## Al0.5625Ga0.4375N/GaN on AlN(0001)
HSE06 + spin-orbit coupling results
electron barrier from the first layer into the second: -0.690 eV
calculated first layer's gap: 4.539 eV
calculated second layer's gap: 3.325 eV

## Sc4GeAs2P (P2/m)
r²SCAN results
unscreened plasma energy of free electrons: 3.25 eV
least unscreened plasma energy over polarisations: 2.93 eV
lowest plasmon: 17.16 eV
sunlight absorbed by an opaque piece: 55 %
daylight through a 10 nm film: 39 %
width of hyperbolic range: 0.00 eV

## NaC2O3N2H3 (P2_1/m, #11)
r²SCAN results
volume: 10.0 Å³ per atom
experiment: volume 10.03 Å³/atom (150 K, diffraction)

## Tl3ZnCl5(1 0 1) (I4/mcm, #140)
r²SCAN+rVV10 results
surface energy: 0.26 J/m²

## Sr2CuF6 (Cmce), +1% uniaxial strain along [100]
HSE06 results
calculated band gap: 5.52 eV

## Ba11Zr5Sb6O33 (R3m)
r²SCAN with independent particles and HSE06's gap, at 589 nm results
birefringence at 589 nm, if that lies below the direct gap: 0.046
refractive index at 589 nm, if that lies below the direct gap: 2.24

## LiBa3Pu2O9 (Cm, #8)
r²SCAN results
hole mass (along c): 7.5 m_e
hole mass (along b): 9.5 m_e
hole mass (along a): 48 m_e

## Sr2PdZnGa2 (Ibam)
r²SCAN results
mean Bader charge (Sr): 1.29 e
mean Bader charge (Pd): -0.86 e
mean Bader charge (Zn): -0.31 e
mean Bader charge (Ga): -0.71 e

## Ba2Zn3InAl4 (P-4m2)
r²SCAN results
states at the Fermi level per eV per atom of its element (Ba 5d): 0.54
states at the Fermi level per eV per atom of its element (Zn 3d): 0.012
states at the Fermi level per eV per atom of its element (In 5s): 0.031
states at the Fermi level per eV per atom of its element (In 5p): 0.24
states at the Fermi level per eV per atom of its element (Al 3p): 0.44

## CsAlBr4 (cesium tetrabromoaluminate) (Pnma, #62)
r²SCAN+rVV10 results
mean Bader charge (Cs): 0.88 e
mean Bader charge (Al): 2.37 e
mean Bader charge (Br): -0.81 e

## AgGaSeS (Cc)
HSE06 results
calculated least direct gap: 1.80 eV
experiment: AgGaSeS (alloy, I-42d): band gap 2.33 eV (nanostructure, UV-vis absorption edge extrapolation)

## MnPt7Si2(1 0 0) (I4/mmm, #139), thickness t = 7.9 Å
HSE12s results
remark: not the ground state
work function: 5.05 eV

## LiNbO3-type magnesium titanate (R3c, #161), O(i)
r²SCAN with HSE06 band edges results
remark: further charges may be stable
zero phonon line (hole capture at charge -2): 2.75 eV
relaxation energy (hole capture at charge -2): 1.07 eV
mean phonon energy (hole capture at charge -2): 56 meV
lower bound on the Huang Rhys factor (hole capture at charge -2): 18.9
classical barrier to nonradiative capture (hole capture at charge -2): 0.66 eV
emission peak if radiative (hole capture at charge -2): 1.68 eV

## Y2Rh6SiB (Fm-3m)
r²SCAN results
mean Bader basin volume (Y): 14.2 Å³
mean Bader basin volume (Rh): 19.3 Å³
mean Bader basin volume (Si): 8.5 Å³
mean Bader basin volume (B): 6.0 Å³

## melt-quenched amorphous silicon calcium oxynitride (Ca/(Si+Ca) = 0.33, N/(N+O) = 0.18)
r²SCAN+rVV10 results
remark: a learned potential made the glass
mean Born charge (Ca): 2.38 e
mean Born charge (N): -2.12 e
mean Born charge (O): -1.81 e
mean Born charge (Si): 3.10 e

## NbMoB2 (Pmc2_1, #26)
PBEsol results
remark: without LO-TO splitting
highest zone-center phonon: 665 cm⁻¹